At the DFT-PBEsol level, Cd3Mg2STe4 (R3m) shows a calculated smallest direct gap of 0.441 eV. According to r2SCANh, ZrP2O6H2 (P-3m1, #164) has a calculated smallest direct gap of 5.908 eV. According to DFT-HSE06, NaCuO (I4/mmm) has a calculated smallest direct gap of 2.812 eV. At the M08-SO level, C2H3AuClN (P21/m, #11) (under an applied pressure of 0.5 GPa) shows a calculated smallest direct gap of 6.978 eV. At the DFT-r2SCAN level, the ordered Ga0.6Al0.4P(100) surface (C2, #5) (film thickness 4.3 Å) shows a calculated smallest direct gap of 1.138 eV. At the HISS level, the (110) surface of CaPtAs (Pmc21) (3.9 Å film) shows a calculated smallest direct gap of 1.191 eV. At the r2SCAN+rVV10 level, Ag2WS4 (silver tungsten sulfide) (I-42m, #121) (+2% axial strain in the [100] direction) shows a calculated smallest direct gap of 1.863 eV. According to evGW0@PBEsol, PbTi2O5 (Pmmn, #59) (under an applied pressure of 4.5 GPa) has a calculated smallest direct gap of 4.393 eV. At the DFT-PBEsol level, PbCd2S3 (Imm2, #44) shows a calculated smallest direct gap of 1.867 eV. According to DFT-HSE06, the alpha-strontium uranate(11-20) surface (film thickness 3.9 Å) has a calculated smallest direct gap of 4.004 eV. At the HSE06+D3(BJ) level, HfZrTiS6 (Cm, #8) shows a calculated smallest direct gap of 1.350 eV. According to SCAN0, NaBaHgBi (F-43m, #216) (+1.5% equibiaxial strain in (111)) has a calculated smallest direct gap of 1.712 eV. At the HISS+SOC level, RbYIn2I6 (R3, #146) shows a calculated smallest direct gap of 3.354 eV. At the DFT-HSE06 level, ZrTi2Pt3Si3 (P3m1, #156) (+1% equibiaxial strain in (0001)) shows a calculated smallest direct gap of 2.200 eV. According to DFT-HSE06, BaB2GeO6 (R-3) (+1.5% uniaxial strain along [0001], other dimensions held) has a calculated smallest direct gap of 6.429 eV. At the GW (G₀W₀@HSE06) level, SbGa3Se4Te2 (Cm, #8) shows a calculated smallest direct gap of 2.159 eV. According to GW (G₀W₀@r2SCAN), InGaS2Se (Cmc21) (-2.25% uniaxial strain along [010]) has a calculated smallest direct gap of 2.601 eV. According to DD-RSH-CAM, AgMg2AlTe4 (I-42m, #121) (under an applied pressure of 1.5 GPa) has a calculated smallest direct gap of 3.198 eV. According to DFT-HSE06, MgHfTiO5 (Cmc21, #36) has a calculated smallest direct gap of 5.031 eV. At the r2SCAN+rVV10+SOC level, a sheet of Ge2SnF8 (C2/m, #12) (2-layer stack) shows a calculated smallest direct gap of 4.004 eV. According to DD-r2SCANH, MgAs2O6 (P-31m, #162) has a calculated smallest direct gap of 7.239 eV. At the DFT-r2SCAN level, ordered PbS0.5Se0.25Te0.25 (P4mm, #99) shows a calculated smallest direct gap of 0.775 eV. At the DFT-HSE06 level, KTlPb2Cl6 (R3) (+2% biaxial strain in the (10-10) plane) shows a calculated smallest direct gap of 3.868 eV. According to DFT-HSE06, MgHfO3 (R3c) has a calculated smallest direct gap of 6.933 eV. At the DFT-HSE06 level, ordered Ba0.5Sr0.5MoO4 (Pm, #6) (+0.8% equibiaxial strain in (100)) shows a calculated smallest direct gap of 5.679 eV, an energy relative to the unstrained cell of 0.320 meV/atom and a mean in-plane stress, positive in tension of 0.403 GPa. When Ba0.5Sr0.5MoO4 (alloy, I41/a) is measured, the band gap is 4.71 eV (nanostructure, UV-visible absorption). At the DFT (LDA) level, Pb3CdSSe3 (Imm2) (+2% uniaxial strain along [100], other dimensions held) shows a calculated smallest direct gap of 1.002 eV. According to DFT-r2SCAN, CsRbO2 (Imm2) has a calculated smallest direct gap of 2.253 eV. According to GW (G₀W₀@r2SCAN), C20H14N4 (P-1, #2) (under an applied pressure of 3 GPa) has a calculated smallest direct gap of 3.560 eV. According to evGW@r2SCAN, ordered Sn0.5Ge0.25Si0.25 (P-4m2, #115) (under biaxial strain of -1.5% in the (001) plane, other dimensions fixed) has a calculated smallest direct gap of 0.922 eV. According to DFT-PBEsol, Tl3AsSe3 (R3m) (+1.5% uniaxial strain along [1-100]) has a calculated smallest direct gap of 0.565 eV. When unstrained Tl3AsSe3 (R3m) is measured, the band gap is 1.3 eV. According to DD-r2SCANH, LN-type zinc metatitanate has a calculated smallest direct gap of 5.035 eV. When ZnTiO3 (R-3) is measured, the band gap is 3.1 eV. According to DFT-HSE06, BeCuGaSe3 (Cm, #8) has a calculated smallest direct gap of 1.790 eV.